Simulation summary

| formula | symmetry | case | measured | functional | remark | result |
|---|---|---|---|---|---|---|
| FeTi<sub>2</sub>VO<sub>6</sub> | #1 | (100) slab, on: cation | - | r2SCAN+U | - | CO adsorption energy at a metal or metalloid cation site -1.10 eV |
| MnS2 | P-3m1 | - | MnS2 (Pa-3): band gap 2.0 eV (approximate value quoted from Zhou et al.) | HSE | - | computed energy gap 0.82 eV |
| Tl<sub>2</sub>MnBr<sub>3</sub>F | #71 | - | - | r2SCAN+U+rVV10 | - | magnitude of m<sub>s</sub>(Mn) with SOC 4.09 μ_B |
| galena (PbS) | #225 | - | a = 5.935 Å, density 7.596 g/cm³ (300 K) | GGA-PBEsol | - | cell parameter a 5.903 Å; mass density 7.727 g/cc; mean nearest-neighbor separation 2.951 Å; distance from sulfur to the closest atom in its first coordination shell 2.951 Å; longest S bond length in the first coordination shell 2.951 Å |
| Cr<sub>4</sub>V<sub>2</sub>O<sub>9</sub> | #165 | at 300 K | - | r2SCAN+U | - | lattice thermal conductivity 20 W m⁻¹ K⁻¹; lattice thermal conductivity without isotope scattering 20 W m⁻¹ K⁻¹; phonon thermal conductivity for a grain size of 100 nm 12 W m⁻¹ K⁻¹; lattice thermal diffusivity 6.6 mm²/s; isochoric heat capacity per unit volume 3.05 MJ/(m³ K); specific-heat-weighted anharmonic phonon linewidth in percent of frequency 0.84 |
| Na<sub>2</sub>AgF<sub>4</sub> | #14 | - | - | r²SCAN | - | band-gap shift per unit pressure 2.6 meV/GPa; computed volumetric deformation potential of the energy gap -0.11 eV; computed volume deformation potential of the minimum direct band gap -0.18 eV; relative change in magnetic moment per unit volumetric strain, (dM/M)/(dV/V) 0.07; incompressibility K 44.1 GPa |
| LaGaSi | I41md | - | - | PET-OMAD-S (machine-learned potential) | - | enthalpy of formation -0.67 eV atom⁻¹ |
| BiSbO<sub>4</sub> | #2 | - | - | r²SCAN | - | r2SCAN phonon thermal conductivity in the a direction at 300 K from Boltzmann transport theory 2.72 W m⁻¹ K⁻¹; BTE-calculated b-direction phonon thermal conductivity κ<sub>ph</sub> at 300 K in r2SCAN 2.25 W m⁻¹ K⁻¹; c-axis lattice thermal conductivity at 300 K from the Boltzmann transport equation with r2SCAN 2.93 W m⁻¹ K⁻¹; Λ at κ<sub>cum</sub>/κ<sub>L</sub> = 0.5 (r2SCAN phonon BTE, 300 K) 31.3 nm; isotope-pure κ<sub>ph</sub> at T = 300 K, averaged over directions (BTE, r2SCAN) 2.60 W m⁻¹ K⁻¹; r2SCAN BTE 4ph share of heat-carrying phonon scattering at T = 300 K 9.2 % |
| a-Si<sub>0.71</sub>Y<sub>0.2</sub>La<sub>0.09</sub>O<sub>1.087</sub>N<sub>0.512</sub> | - | - | - | r2SCAN+rVV10 | a learned potential made the glass | ρ 3.66 g/cc |
| Fe<sub>3</sub>Al<sub>2</sub>Si<sub>4</sub> | #63 | - | - | r2SCAN + SOC | The undoped crystal's own electrons and holes change the coefficient by 10 μV/K or more up to 10²¹ per cm³ at 300 K, up to 10²¹ at 600 K and up to 10²¹ at 900 K, and the second set's often at heavier doping and lower temperature too. Those values hang on the overlap, and on giving electrons and holes the same relaxation time | intrinsic Seebeck coefficient at 300 K with DOS scattering -4 μV/K; intrinsic Seebeck coefficient at 600 K with DOS scattering 3 μV/K; intrinsic Seebeck coefficient at 900 K with DOS scattering 12 μV/K |
| Pt9In2Al | P4/mmm | - | - | r²SCAN | metallic, and in good metals electrons carry most of the heat | K/G 3.10; speed of longitudinal sound waves 4.28 km/s; transverse wave speed c<sub>T</sub> 2.03 km/s; average elastic wave velocity v<sub>m</sub> 2.29 km/s; Debye temperature (Θ<sub>D</sub>) 272 K; lower limit of lattice thermal conductivity 0.74 W m⁻¹ K⁻¹ |
| NpGa<sub>2</sub> | #191 | - | - | r²SCAN | - | distance to the convex hull 0.0 meV atom⁻¹; E<sub>coh</sub> per atom 3.89 eV atom⁻¹; mass density 9.59 g/cc; formation energy with SOC -0.508 eV atom⁻¹ |